{"formula": "Bi2Cu(SeO3)4", "sg": "P21/c", "xc": "r2SCAN", "mean electron mass [m_e]": 8.30}
{"formula": "BaAg2P4", "sg": "Fddd", "xc": "TM", "remark": "doubtful: it includes the strain energy of another functional's geometry", "energy of formation [eV/atom]": -0.3}
{"formula": "RbTaWO6", "sg": "No. 74", "xc": "r²SCAN with spin–orbit coupling", "valence spin splitting [meV]": 0.00, "valence spin splitting coefficient α [eV Å]": 0.00, "conduction spin splitting [meV]": 0.00, "conduction spin splitting coefficient α [eV Å]": 0.00}
{"formula": "BiRu2O6", "sg": "P-31m", "case": "(0001) surface, ending in half a plane of Bi over 3 O, from the bulk band edges", "xc": "r2SCAN", "surface ionization energy [eV]": 4.3}
{"formula": "Zn2NiSeO6", "sg": "No. 15", "xc": "r²SCAN+U", "nearest neighbours (Se–O) [Å]": 1.78, "nearest neighbours (Zn–O) [Å]": 1.91, "nearest neighbours (Ni–O) [Å]": 2.01}
{"formula": "Cs3Ac2NpTe6", "sg": "No. 12", "xc": "r²SCAN+rVV10", "other spins edge below the valence band top [eV]": 0.70, "other spins edge above the conduction band bottom [eV]": 0.12}
{"formula": "HfTaNbC3", "sg": "No. 44", "case": "uniaxially strained by -1.5% along [100], zero transverse strain", "xc": "r2SCAN", "lowest optical phonon at the zone centre (negative if imaginary) [cm⁻¹]": 137.0}
{"formula": "CaAu4Ga2Sn", "sg": "No. 166", "xc": "r2SCAN", "interband ε2 (3 eV)": 7.5, "interband ε2 (5 eV)": 4.3}
{"formula": "La2RuCu3", "sg": "No. 8", "xc": "r2SCAN", "shear modulus [GPa]": 15.3, "Young's modulus [GPa]": 42.6, "Poisson ratio": 0.39, "density [g/cm³]": 7.94, "hydrostatic bulk modulus [GPa]": 54.2, "universal anisotropy index": 2.5}
{"formula": "Mn2FeNi9", "sg": "No. 164", "xc": "MACE-MPA-0 (machine-learned potential)", "elastic constant C44 [GPa]": 88.24, "Poisson's ratio (Hill average)": 0.286, "longitudinal speed of sound in a polycrystal [km/s]": 6.290, "transverse speed of sound in a polycrystal [km/s]": 3.445, "elastic Debye temperature [K]": 509.2}
{"formula": "Ba2Pd4AuBi3", "sg": "No. 115", "xc": "r²SCAN+rVV10", "volume [Å³/atom]": 25}
{"formula": "Y7Te", "sg": "No. 63", "xc": "r2SCAN", "shear modulus [GPa]": 28.7, "Young's modulus [GPa]": 71.3, "Poisson ratio": 0.24, "density [g/cm³]": 4.90, "hydrostatic bulk modulus [GPa]": 45.7, "universal anisotropy index": 0.20}
{"formula": "NaS2", "sg": "No. 122", "case": "As at the S position (As_S), 16e site (0.12, 0.65, 0.65)", "xc": "r²SCAN with HSE06 band edges", "transition level above valence band (+1/0) [eV]": 0.81, "transition level below conduction band (+1/0) [eV]": 2.28, "transition level above valence band (0/-1) [eV]": 1.74, "transition level below conduction band (0/-1) [eV]": 1.35}
{"formula": "HgCd4Se5", "sg": "No. 160", "xc": "r²SCAN+rVV10", "bulk modulus [GPa]": 54}
{"formula": "Ca2MnZn3Ge4", "sg": "No. 115", "xc": "r2SCAN", "energy of formation [eV/atom]": -0.4}
{"formula": "C10H8I2N2Pt", "sg": "No. 15", "xc": "PET-OMat-S+D3(BJ) (machine-learned potential)", "remark": "doubtful: it relaxed to a cell whose proportions differ from the given one's by over 8%", "volume [Å³/atom]": 12, "measured": "volume 13.24 Å³/atom (295 K, diffraction)"}